Experimental results

compound & method & unit cell volume [Å³] \\
\hline
Ba19In9N9 (C2/m, Z = 4, 293 K, diffraction) & experiment & 4590 \\
AlAs (zincblende (B3), F-43m, Z = 4) & experiment & 179 \\
PtMnSb (F-43m, Z = 4) & experiment & 238 \\
SrFI (PbFCl type, P4/nmm, 6 atoms per cell) & experiment & 160 \\